r2SCAN+rVV10 run on NaMgBi [P4/nmm] finished: density = 4.99 g cm⁻³, cohesive energy E_c = 2.35 eV atom⁻¹
CHGNet 0.3.0 (machine-learned potential) run on ZrS [P4/nmm] finished: arithmetic mean of the Voigt and Reuss shear moduli = 21.81 GPa, Hill-averaged Young's modulus = 58.44 GPa, c11 = 107.1 GPa, c12 = 74.56 GPa, c13 = 37.12 GPa, c33 = 68.68 GPa
r2SCAN+rVV10 run on NbOBrF [C2] finished: density = 4.60 g cm⁻³, ΔE vs. competing phases = 127 meV per atom, cohesive energy E_c = 5.34 eV atom⁻¹
r2SCAN, of the electrons alone, at long wavelengths run on SrSc2Se4 [P2/m] finished: birefringence δ = 0.424, index of refraction = 2.551
r2SCAN meta-GGA run on B2 RuAl [Pm-3m] finished: density of states within about 0.2 eV of the Fermi energy = 0.742 states/eV per atom, mean Fermi velocity ⟨v_F⟩ = 5.883 10⁵ m/s, free-carrier plasma energy averaged over all directions = 7.997 eV, mean ρ_0 × λ over crystal directions = 5.579 10⁻¹⁶ Ω m²
r2SCAN+rVV10 run on triclinic Mg2B2O5 finished: lowest optical phonon frequency = 125 1/cm, maximum phonon frequency ω_max at Γ (with NAC) = 1576 1/cm, total hyperbolic bandwidth = 715 1/cm, lowest IR-active phonon frequency = 147 1/cm
VASP (PBEsol with hybrid band edges) run on InAs containing 10^16.6 Mg atoms/cm³, grown at 700 °C and anion richness 0.5 (0 = anion-poor, 1 = anion-rich) finished: log10 of the hole concentration in cm⁻³ = 14.20, base-10 logarithm of the equilibrium solubility in cm⁻³ = 19.86, supersaturation Δμ = -0.625 eV
CHGNet 0.3.0 (machine-learned potential) run on rutile GeO2 [P4_2/mnm], -1.2% biaxial strain in the (001) plane finished: volume per atom = 9.6 Å³ per atom; vs experiment: unstrained GeO2 (P42/mnm): volume 9.22 Å³/atom (diffraction)
GFN1-xTB (tight binding) run on BN [P-6m2], +1.5% biaxial strain in the (0001) plane finished: volume per atom = 9.5 Å³ per atom; vs experiment: unstrained BN (F-43m): volume 5.91 Å³/atom (diffraction)
linear response in PBEsol run on BaSr2 [Immm] finished: λ = 0.11
HSE06 hybrid DFT run on Ho2(BF4)3F3 [C2] finished: volume per atom = 13.4 Å³ per atom
DFT (PBEsol) run on LiBe2B2 [I4_1/amd] finished: density = 1.70 g cm⁻³, D(E_F) = 0.21 per eV per atom
DFT (PBEsol) run on ordered Ba0.5Sr0.5Cl2 [P4/mmm] finished: calculated bandgap energy = 5.09 eV
DFT (PBE) run on CoAl5 [P2/m] finished: calculated bandgap energy = 0.00 eV
DFT (PBEsol) run on Ag3O2 [Immm] finished: density = 8.60 g cm⁻³, D(E_F) = 0.47 per eV per atom
r2SCAN meta-GGA run on Nb6ReRh [Pm-3] finished: density = 10.24 g cm⁻³, ΔE vs. competing phases = 22 meV per atom, cohesive energy E_c = 6.70 eV atom⁻¹, D(E_F) = 0.84 per eV per atom